DFT results

With r2SCAN, we obtain for Fe2VTaSb2 (Pm) a Curie–Weiss temperature of -2350 K.
Calculations on Hf2CoSrN4 (Cmcm) with r2SCAN yield a Curie–Weiss temperature of -363 K.
With r2SCAN, we obtain for SrYNiO4 (I4mm) a Curie–Weiss temperature of 688 K.
Calculations on IrCaF6 (C2/m) with r2SCAN+rVV10 yield a Curie–Weiss temperature of -1.7 K.
With r2SCAN, we obtain for FeTi6Ge2 (P-62m) (remark: With all its spins parallel, the crystal lies 5.7 meV per spin above this order in r2SCAN, which is far less than in the model. So its spins don't follow the model, and none of these values can be relied on) a Curie–Weiss temperature of -148 K.
Calculations on BaCuTe2O6 (C2/c) with r2SCAN+U yield a Curie–Weiss temperature of -12 K.
Calculations on NaAg2AlF8 (C2/m) with r2SCAN yield a Curie–Weiss temperature of -29 K.
With r2SCAN+rVV10, we obtain for KGdTe2 (R-3m) a Curie–Weiss temperature of -7.7 K.
Calculations on RuY3O7 (C222_1) with r2SCAN yield a Curie–Weiss temperature of -80 K.
Calculations on BiAuEuCa (F-43m) with r2SCAN+U yield a Curie–Weiss temperature of -4.8 K.
Calculations on MnFeSiO4 (Pnma) with r2SCAN+U yield a Curie–Weiss temperature of -109 K.
With r2SCAN+U, we obtain for V3Ga2O8 (C2/c) a Curie–Weiss temperature of -84 K.
Calculations on CsUOsO6 (Imma) with r2SCAN yield a Curie–Weiss temperature of -510 K.
With r2SCAN, we obtain for AlMnV6 (Amm2) a Curie–Weiss temperature of -991 K.
Calculations on calcium-ferrite-type Cr2CaO4 with r2SCAN+U yield a Curie–Weiss temperature of -56 K. Measurements on Cr2CaO4 (Pmmn) find a Curie-Weiss temperature of -564 K (from a Curie–Weiss fit, on a single crystal).
With r2SCAN+U, we obtain for CaCo2(PO4)2 (P-1) a Curie–Weiss temperature of 1.1 K.
Calculations on K2RaMnV2O8 (P-3m1) with r2SCAN+U yield a Curie–Weiss temperature of 8.7 K.
With r2SCAN, we obtain for Co2ZrGe2 (I4/mmm) a Curie–Weiss temperature of -78 K.
With r2SCAN, we obtain for Tc2VO8 (C2/m) a Curie–Weiss temperature of -733 K.
With r2SCAN, we obtain for Co2Sn3 (P63/mmc) a Curie–Weiss temperature of 153 K.
With r2SCAN+U, we obtain for VTi3Sr4O12 (I4/mmm) a Curie–Weiss temperature of -8.0 K.
Calculations on Mn4ZnF10 (R-3m) with r2SCAN+U yield a Curie–Weiss temperature of -35 K.
Calculations on Ra2VSi2O8 (P4bm) with r2SCAN+U yield a Curie–Weiss temperature of -0.96 K.
Calculations on TaFr2At6 (I4/mmm) with r2SCAN+rVV10 yield a Curie–Weiss temperature of -27 K.
Calculations on BaMn2P2 (I4/mmm) with r2SCAN yield a Curie–Weiss temperature of -3060 K and a speed of the fastest magnons of 45 km/s.
Calculations on Gd2SeCl4 (C2/c) with r2SCAN yield a Curie–Weiss temperature of -2.0 K.
With r2SCAN, we obtain for VAl3Mg2S8 (R-3m) a Curie–Weiss temperature of -16 K.
With r2SCAN, we obtain for Cr4O2SeS (Pm) a Curie–Weiss temperature of -501 K.
Calculations on GaFeAg2O4 (P-3m1) with r2SCAN+U yield a Curie–Weiss temperature of -24 K.
With r2SCAN, we obtain for Ca2NbWO6 (P21/c) a Curie–Weiss temperature of -564 K.
With r2SCAN+U, we obtain for Mo2YLaO8 (I-4) a Curie–Weiss temperature of 6.7 K.
Calculations on CoHPO4·H2O (R-3) with r2SCAN+U yield a Curie–Weiss temperature of -7.0 K.